Calculated properties

r²SCAN run on MnCuAl5 [Cmc21] (remark: the magnetic order is undecided) finished: largest atomic magnetic moment = 1.83 μ_B, saturation magnetisation μ_0M_s = 0.19 T, magnitude of the spin polarisation P at the Fermi energy = 36 %, min(E_non-FM) − EFM = 4 meV per magnetic atom
r²SCAN run on SrSc3P3 [Pmma, orthorhombic] finished: volume per atom = 22.9 Å³/atom
r2SCAN+U run on GdFeO3-type TbVO3 finished: ΔHf = -3.31 eV/atom
r²SCAN run on Co2NbSn [I4/mmm, tetragonal] finished: net magnetization = 0.50 μ_B/atom; vs experiment: Co2NbSn (phase not stated): saturation moment per atom = 0.13 μB (at 4.2 or 5 K)
r²SCAN run on Tm3ScS6 [R3, rhombohedral] finished: ΔHf = -2.33 eV/atom
r2SCAN+rVV10 run on ZrBrCl [P-3m1, trigonal] finished: ΔHf = -1.77 eV/atom
r2SCAN+U run on CaCoO2 [P-42_1m, tetragonal] finished: largest atomic magnetic moment = 2.48 μ_B, saturation magnetisation μ_0M_s = 0.00 T, min(E_non-FM) − EFM = -78 meV per magnetic atom
r²SCAN run on α-Mg2GeO4 finished: density = 4.04 g/cc, decomposition energy (negative if stable) = 18 meV atom⁻¹, cohesive energy per atom = 5.22 eV/atom; vs experiment: density = 4.018 g/cm³ (olivine, 298 K)
GGA-PBEsol run on antiperovskite Ti3InC [Pm-3m, cubic] finished: ΔHf = -0.63 eV/atom
HSE run on VBr3 [P-1, triclinic] finished: volume per atom = 32.5 Å³/atom
r2SCAN+rVV10 run on NbV2Sn [P4_2/mmc, tetragonal] finished: ΔHf = -0.13 eV/atom
r²SCAN run on Nb2IrZn2Ga [C2/m] finished: density = 10.61 g/cc, decomposition energy (negative if stable) = 47 meV atom⁻¹, cohesive energy per atom = 4.64 eV/atom, density of states at the Fermi energy = 0.70 per eV per atom
GGA-PBEsol run on TiSnC2 [P-4m2, tetragonal] finished: volume per atom = 14.4 Å³/atom
r2SCAN+U+rVV10 run on CuMnBr4 [P-1, triclinic] finished: largest atomic magnetic moment = 4.50 μ_B, saturation magnetisation μ_0M_s = 0.32 T, min(E_non-FM) − EFM = 17.2 meV per magnetic atom
HSE06+D3 run on beta-KBiS2 finished: volume per atom = 25.7 Å³/atom; vs experiment: volume = 27.18 Å³/atom (293 K, diffraction)
EAM (force field) run on hcp Re [P63/mmc], +3% biaxial strain in the (10-10) plane finished: elastic strain energy = 51.30 meV atom⁻¹, average in-plane normal stress (+ tensile, − compressive) = 18.14 GPa
GGA-PBEsol run on InSbNAs [P3m1, trigonal] finished: lowest ω_opt(Γ) (< 0 if imaginary) = 68.48 cm^-1
PBEsol+DMFT at 600 K, paramagnetic run on CaMnSi2O6 [C2/c], double counting: following, kelvin: 600 finished: Eg (DMFT, paramagnetic) = 4.7 eV, largest long-lived local moment along one axis in paramagnetic DMFT = 4.9 μ_B, largest instantaneous local magnetic moment along one axis from DMFT = 4.87 μ_B
r2SCANh run on NaCaTi2VSiO10 [P1, triclinic] finished: net magnetization = 0.00 μ_B/atom
r²SCAN run on RbPaO3 [Pm-3m] finished: ΔHf = -3.36 eV/atom
r²SCAN run on CsCr5Se8 [Immm] finished: volume per atom = 22.6 Å³/atom
HSE run on LiWO3(OH)·H2O [P2_1, monoclinic] finished: theoretical Eg^dir = 3.93 eV
r²SCAN run on YTaO4 [Cmc21], no spin finished: density = 7.05 g/cc, cohesive energy per atom = 7.38 eV/atom; vs experiment: YTaO4 (phase not stated): density = 7.5 g/cm³ (Nb-activated phosphor)
r2SCAN+D3(BJ) run on In4Ga4S3Se5 [P3m1, trigonal] finished: harmonic mean of the directional hole effective masses = 0.326 m_0